DFT results

compound & symmetry & method & V/N [Å3/atom] & measured \\
\hline
K2HgGeBr6 & R3 & r2SCAN+rVV10 & 31.8 & - \\
zinc-blende gallium(III) arsenide & - & HSE06+D3 & 22.1 & volume 22.59 Å³/atom (diffraction) \\
Li4SnIrO6 & C2 & r²SCAN & 9.6 & - \\
InAl3P3Sb & Pmm2 & LDA & 23.1 & - \\